Simulation summary

- monoclinic Al7Ir4Mg3 in No. 12: r2SCAN meta-GGA bulk modulus 129 GPa
- CuAgAu2 in P4/mmm: r2SCAN meta-GGA electron phonon coupling lambda 0.19, three lowest branches share of lambda 43 %, superconducting temperature 0.00 K, superconducting temperature anisotropic 0.00 K, Sommerfeld coefficient with phonon enhancement 3.0 mJ/(K² mol of formula units), states of both spins at Fermi level 0.27 per eV per atom
- zircon-type AsHoO4: HSE06 hybrid DFT highest vibration at Γ, without the longitudinal shift, in HSE06 908 cm⁻¹, strength of the strongest infrared line in HSE06 1563 km/mol per formula unit, strength per volume of all the infrared lines in HSE06 49.23 km/mol per Å³, share of the strongest infrared line in the strength of all, in HSE06 41 %, frequency of the strongest infrared line in HSE06 810 cm⁻¹; vs experimental value: highest zone-centre phonon 895 cm⁻¹ (polarised Raman)
- monoclinic Co4Zr5 in No. 12: r2SCAN meta-GGA electrons per atom (filled shells, Zr 4d) 3.1, band centre from the Fermi level (filled shells, Zr 4d) -2.08 eV, electrons per atom (filled shells, Co 3d) 7.9, band centre from the Fermi level (filled shells, Co 3d) -1.95 eV
- tetragonal CaCuYZn in No. 99: r2SCAN meta-GGA plasma frequency 3.98 eV, rms Fermi velocity 4.80 ×10⁵ m/s, resistivity times mean free path 15.9 ×10⁻¹⁶ Ω m², lowest plasma frequency 3.10 eV, highest plasma frequency 4.36 eV, resistivity times mean free path along best axis 14.0 ×10⁻¹⁶ Ω m²
- RuAl(110)/β-gallia-type Al2O3(100) interface: r²SCAN+rVV10 with HSE06 band edges electron barrier 2.73 eV
- monoclinic C12H8MnN2O4 in No. 15: r²SCAN+rVV10 energy above hull 212 meV/atom, cohesive energy 5.38 eV/atom, density 1.91 g/cm³
- wurtz-stannite CdGeLi2S4: HSE06 hybrid DFT calculated band gap 3.50 eV; vs experimental value: optical gap 3.1 eV (at an unstated temperature, by diffuse reflectance)
- monoclinic Ca2GaIrO6 in No. 14: HSE06 hybrid DFT sizes of the largest moments within atomic spheres (Ir) 0.88 μB, sizes of the largest moments within atomic spheres (O) 0.18 μB
- KCuH2 in C2/m, +3% uniaxial strain along [001]: GGA-PBEsol energy relative to the unstrained cell 1.577 meV/atom, uniaxial stress, positive in tension 1.079 GPa
- beta-O5V2, free holes: r²SCAN + spin-orbit coupling Seebeck coefficient at 900 K (doping 1e+18 per cm³) 858 μV/K, Seebeck coefficient at 900 K (doping 1e+19 per cm³) 660 μV/K, Seebeck coefficient at 900 K (doping 1e+20 per cm³) 462 μV/K, Seebeck coefficient at 900 K (doping 1e+21 per cm³) 267 μV/K
- Sc2Nb3Si4 in Pnma: r2SCAN meta-GGA elastic constant (C11) 312 GPa, elastic constant (C12) 71.1 GPa, elastic constant (C13) 80.6 GPa, elastic constant (C22) 304 GPa, elastic constant (C23) 95.5 GPa, elastic constant (C33) 284 GPa